Experiment gives unstrained C2H8ClN5O (P-1) a volume of 9.67 Å³/atom (120 K, diffraction). When C2H8ClN5O (No. 2) (uniaxially strained by -1.5% along [001]) is calculated with HSE06+D3(BJ), the volume is 9.7 Å³/atom.
When melt-quenched amorphous Si0.83Mg0.17O0.452N0.918 is calculated with DFT (r2SCAN) (remark: a learned potential made the glass), the static dielectric constant is 8.434.
We ran DFT (r2SCAN) on Sc4SiCSb (No. 63) and found that its field gradient Vzz (Si) is -1.67 ×10²¹ V/m², its field gradient's asymmetry (Si) is 0.03, its field gradient Vzz (C) is 0.71 ×10²¹ V/m², its field gradient's asymmetry (C) is 0.02, its field gradient Vzz (Sb) is -7.28 ×10²¹ V/m² and its field gradient's asymmetry (Sb) is 0.17.
We ran DFT (r2SCAN) on Ti7BiGa4N4 (No. 164) (well-separated dopants) and found that its shortest distance between the two Bi atoms is 5.395 Å.
Experimentally, In6S7 (P21/m) has a = 9.09, b = 3.887 Å (crystal structure determination, on the paper's own axes). We ran DFT (r2SCAN) on In6S7 (No. 11) and found that its lattice constant a is 9.169 Å, its lattice constant b is 3.909 Å, its lattice constant c is 17.37 Å, its density is 4.979 g/cm³, its mean distance to the nearest neighbour is 2.606 Å and its β of the conventional cell is 101.9 °.
When MnNi2In3 (P4/mmm) is calculated with PBEsol+DMFT, the largest lasting moment of a d shell in the paramagnet is 3.183 μB and the largest instantaneous moment of a d shell is 3.392 μB.
When holes in half-Heusler HfPdSn (F-43m) is calculated with r2SCAN with spin–orbit coupling (remark: The undoped crystal's own electrons and holes change the coefficient by 10 μV/K or more up to 10¹⁹ per cm³ at 600 K and up to 10²⁰ at 900 K, and the second set's often at heavier doping and lower temperature too. Those values, of which some even have their sign reversed, hang on the gap, and on giving electrons and holes the same relaxation time. HSE06 gives these bands a gap of 0.57 eV), the Seebeck coefficient at 600 K (doping 1e+18 per cm³) is 96 μV/K, the Seebeck coefficient at 600 K (doping 1e+19 per cm³) is 424 μV/K, the Seebeck coefficient at 600 K (doping 1e+20 per cm³) is 270 μV/K and the Seebeck coefficient at 600 K (doping 1e+21 per cm³) is 98 μV/K.
We ran r2SCAN+rVV10 on a film of P6_3/mmc La (0001) on F-43m BAs (111)B, lattice match 2 (remark: this method failed a lab check: work of separation) and found that its work of separation is 2.61 J/m².
We ran r2SCAN with spin–orbit coupling on hole carriers in CaHfS3 (No. 62) and found that its Seebeck coefficient at 300 K (doping 1e+18 per cm³) is 418 μV/K, its Seebeck coefficient at 300 K (doping 1e+19 per cm³) is 231 μV/K, its Seebeck coefficient at 300 K (doping 1e+20 per cm³) is 101 μV/K and its Seebeck coefficient at 300 K (doping 1e+21 per cm³) is 57 μV/K.
We ran DFT (r2SCAN) on Ni2CuIn5 (No. 44) (at p = 16 GPa) and found that its longest distance from In to its first shell of neighbours is 3.036 Å and its change in volume is -15.54 %.
When Li4FeSiO6 (No. 5) is calculated with r2SCAN+U, the mean electron effective mass is 10.00 m_e.
When ZrFe2B4 (Immm) is calculated with DFT (PBEsol), the net magnetic moment is 0.33 μB/atom.
When CdAt (No. 164) is calculated with r2SCAN shifted to the HSE06 gap with spin–orbit coupling, the refractive index at long wavelengths is 2.68, the electronic permittivity is 7.18, the refractive index at 589 nm is 2.99, the birefringence at long wavelengths is 0.252, the birefringence at 589 nm is 0.304 and the onset of direct absorption at 1 per μm is 1.21 eV.
When La4GeS2 (No. 63) is calculated with r2SCAN+rVV10, the nearest neighbours (La–S) is 2.85 Å and the nearest neighbours (La–Ge) is 3.04 Å.
We ran DFT (r2SCAN) on a (100) slab of Ho2In3 (No. 83) and found that its surface energy is 1.01 J/m2.
When Co3InAl2 (No. 123) is calculated with r2SCAN-L, the volume is 12.5 Å³/atom.
When La2MnPd3Ge4 (No. 115) is calculated with DFT (r2SCAN), the states at the Fermi level is 0.41 per eV per atom.
When BaY2Mg9 (No. 166) is calculated with DFT (r2SCAN), the mean Bader basin volume (Ba) is 31.9 Å³, the mean Bader basin volume (Y) is 24.4 Å³ and the mean Bader basin volume (Mg) is 27.7 Å³.
When Ag4O3 (No. 141) is calculated with MACE-MPA-0 (machine-learned potential), the lowest optical phonon at the zone centre (negative if imaginary) is 13.70 cm⁻¹.
We ran DFT (r2SCAN) on V3Mo7 (No. 12) and found that its plasma frequency is 6.59 eV, its rms Fermi velocity is 7.16 ×10⁵ m/s, its resistivity times mean free path is 8.60 ×10⁻¹⁶ Ω m², its lowest plasma frequency is 6.47 eV, its highest plasma frequency is 6.73 eV and its resistivity times mean free path along best axis is 8.22 ×10⁻¹⁶ Ω m².
When a film of Ibam SiSe2 (010) on P6_3mc InN (11-20) is calculated with r2SCAN+rVV10 with HSE06 band edges, the valence offset (film less substrate) is -0.96 eV and the conduction offset (film less substrate) is 1.02 eV.
We ran DFT (r2SCAN) on Ba2LuO5 (No. 1) and found that its density is 6.48 g/cm³, its energy above competing phases is 79 meV/atom, its cohesive energy is 5.49 eV/atom and its states at Fermi level is 0.20 per eV per atom.
When a NiSb contact to AlGaAs2 (001) is calculated with r2SCAN with HSE06 band edges (remark: this method failed a lab check: a barrier's change between two contacts on one III–V crystal; this method failed a lab check: a barrier's change between two nitrides or other such compounds on Si or Ge), the electron barrier is 1.13 eV and the hole barrier is 0.61 eV.
When S on Hg's site in HgZnS2 (Cm) (site 2a at 0 0 0, in the growth that favours it most) is calculated with r2SCAN with HSE06 band edges (remark: further charges may be stable), the formation energy with Fermi level in mid gap is 1.64 eV.
We ran DFT (r2SCAN) on Ruddlesden–Popper Ba3Zr2O7 (for T = 300 K) and found that its lattice thermal conductivity (a) is 3.9 W/(m K), its lattice thermal conductivity (b) is 3.9 W/(m K) and its lattice thermal conductivity (c) is 2.0 W/(m K).
When amorphous Si68Y18P14 oxide is calculated with DFT (r2SCAN) (remark: a learned potential made the glass), the static dielectric constant is 6.295.
We ran DFT (r2SCAN) on MnPd7P2 (No. 139) and found that its site moments (Mn) is 4.31 μB.
When Pt3Bi2 (No. 72) is calculated with hybrid DFT (HSE06), the calculated band gap is 0.00 eV.
We ran DFT (r2SCAN) on Rh4ZnTlGa2 (I4/mmm) and found that its net magnetic moment is 0.00 μB/atom.
We ran r2SCAN+rVV10 on C12H9ClN2O (No. 2) and found that its field gradient Vzz (O) is -15.5 ×10²¹ V/m², its field gradient's asymmetry (O) is 0.17, its quadrupole coupling size (O) is 9.57 MHz, its highest NQR line (O) is 2.85 MHz, its field gradient Vzz (Cl) is 34.3 ×10²¹ V/m² and its field gradient's asymmetry (Cl) is 0.09.
When CdNi2TeO6 (R3) is calculated with r2SCAN+U, the largest atomic moment is 1.69 μB, the magnetisation is 0.00 T and the lead of parallel spins over the best other order is -29 meV per magnetic atom.
We ran MACE-MPA-0 (machine-learned potential) on Pb3Hf2TiO9 (No. 156) and found that its volume is 14.1 Å³/atom.